{"formula": "diiridium phosphide", "sg": "Fm-3m", "observed": "bulk modulus 306 GPa (cubic anti-fluorite (CaF2-type), 300 K, synchrotron powder XRD in diamond anvil cell)", "xc": "r2SCAN", "bulk modulus B [GPa]": 303}
{"formula": "Sr4BaN2S2", "sg": "C2/m", "xc": "PBEsol", "bulk modulus B [GPa]": 51}
{"formula": "Pd3Sc2Si2", "sg": "Pbam", "xc": "r2SCAN", "bulk modulus B [GPa]": 147}
{"formula": "Rh2BaF12", "sg": "P-1", "xc": "r2SCAN+rVV10", "bulk modulus B [GPa]": 29}
{"formula": "FeLa2LiO6", "sg": "R-3", "xc": "r2SCAN+U", "bulk modulus B [GPa]": 128}
{"formula": "C16H11CdIN2O", "sg": "P-1", "xc": "r2SCAN+rVV10", "bulk modulus B [GPa]": 10}
{"formula": "Y2CoIr4Si3", "sg": "P-4m2", "xc": "r2SCAN", "bulk modulus B [GPa]": 191}
{"formula": "Zr2As2O", "sg": "C2/m", "xc": "MACE-MPA-0 (machine-learned potential)", "bulk modulus B [GPa]": 64}
{"formula": "ZnCoMn", "sg": "I4mm", "xc": "r2SCAN", "bulk modulus B [GPa]": 130}
{"formula": "Sn2InZnBa", "sg": "I-4m2", "xc": "r2SCAN", "bulk modulus B [GPa]": 43}
{"formula": "rocksalt barium selenide", "observed": "bulk modulus 41.5 GPa", "xc": "BEEF-vdW", "bulk modulus B [GPa]": 34}
{"formula": "ZnPdHo", "sg": "P-62m", "xc": "r2SCAN", "bulk modulus B [GPa]": 100}
{"formula": "VWGe", "sg": "P-62m", "xc": "PET-OMAD-S (machine-learned potential)", "bulk modulus B [GPa]": 216}
{"formula": "Ti6CN", "sg": "P-31c", "xc": "r2SCAN", "bulk modulus B [GPa]": 159}
{"formula": "Fe6TaP4", "sg": "P-6m2", "xc": "r2SCAN", "bulk modulus B [GPa]": 156}
{"formula": "AlZn3Sr2", "sg": "Cm", "xc": "PET-MAD-S 1.6 (machine-learned potential)", "bulk modulus B [GPa]": 39}
{"formula": "apatite-type barium chloroarsenate", "xc": "r2SCAN", "bulk modulus B [GPa]": 60}
{"formula": "Ba2CoS3O9", "sg": "P-1", "xc": "r2SCAN+U", "bulk modulus B [GPa]": 41}
{"formula": "Mo2GeSi3", "sg": "Cm", "xc": "PBEsol", "bulk modulus B [GPa]": 209}
{"formula": "DyScP2", "sg": "R-3m", "xc": "r2SCAN", "bulk modulus B [GPa]": 97}
{"formula": "vanadium dioxide(B)", "observed": "VO2 (C2/m): bulk modulus 129.1 GPa (nanostructure, X-ray diffraction in a diamond anvil cell)", "xc": "r2SCAN+U", "bulk modulus B [GPa]": 178}
{"formula": "sylvanite (AuAgTe4)", "observed": "bulk modulus 41.1 GPa (low-pressure monoclinic P2/c, single crystal, 300 K, high-pressure XRD)", "xc": "optB88-vdW", "bulk modulus B [GPa]": 35}
{"formula": "Al2ZnHf", "sg": "P4/mmm", "xc": "r2SCAN+rVV10", "bulk modulus B [GPa]": 118}
{"formula": "Th31Ca", "sg": "Pm-3m", "xc": "PBEsol", "bulk modulus B [GPa]": 59}
{"formula": "Ta3AsSe3", "sg": "P63/m", "xc": "r2SCAN", "bulk modulus B [GPa]": 93}
{"formula": "Sc3SiCP2N", "sg": "Pm", "xc": "MACE-MPA-0 (machine-learned potential)", "bulk modulus B [GPa]": 103}
{"formula": "Pb2RuSrO6", "sg": "P21/c", "xc": "PBEsol", "bulk modulus B [GPa]": 93}
{"formula": "V2Mg2BaO8", "sg": "R-3", "xc": "r2SCAN", "bulk modulus B [GPa]": 74}
{"formula": "Y2RhPt3Ge4", "sg": "P-4m2", "xc": "r2SCAN", "bulk modulus B [GPa]": 150}
{"formula": "Tc7Ir", "sg": "P-6m2", "xc": "r2SCAN", "bulk modulus B [GPa]": 333}
{"formula": "tetrasulfur dinitride", "sg": "P42nm", "xc": "r2SCAN+rVV10", "bulk modulus B [GPa]": 14}
{"formula": "RuGdC2", "sg": "Cmcm", "xc": "r2SCAN", "bulk modulus B [GPa]": 176}